DFT results

PuMn2Tl3Se6 (C2/m) was studied in r2SCAN+rVV10, where its manganese site moment equals 4.15 μ_B and its plutonium site moment equals 4.44 μ_B.
L21 MnPd2Sb was studied in DFT-r2SCAN, where its palladium site moment equals 0.07 μ_B and its manganese site moment equals 4.26 μ_B. In the lab, it shows an ordered moment of 4.4 μB (for Mn, magnetic and neutron diffraction study).
Within DFT-r2SCAN, PtFe3 (Cmcm) is found to have a platinum site moment of 0.51 μ_B. When PtFe3 (Cu3Au type, Pm-3m) is measured, the ordered moment is 0.5 μB (for Pt, 4.2 K, atomically ordered).
PtAg3Cl2F6 (C2/m) was studied in DFT-r2SCAN, where its chlorine site moment equals 0.06 μ_B.